{"formula": "rock-salt SrTe", "sg": "Fm-3m", "xc": "r²SCAN", "calculated least direct gap [eV]": 2.91, "measured": "smallest direct gap = 3.6 eV (optical spectroscopy)"}
{"formula": "triclinic C22H36N4O8", "sg": "P-1", "xc": "r2SCAN+rVV10", "electrons per atom (filled shells, N 2p)": 3.6, "band centre from the valence band top (filled shells, N 2p) [eV]": -6.60}
{"formula": "tetragonal ordered Cs0.5K0.5HI2", "sg": "I422", "case": "fixed CsRbH2I4 cell", "xc": "SOGGA11-X", "calculated band gap [eV]": 5.90}
{"formula": "argyrodite-type Cu7PS6", "sg": "P213", "xc": "r²SCAN", "field gradient Vzz (P) [×10²¹ V/m²]": 0.34, "field gradient's asymmetry (P)": 0.00}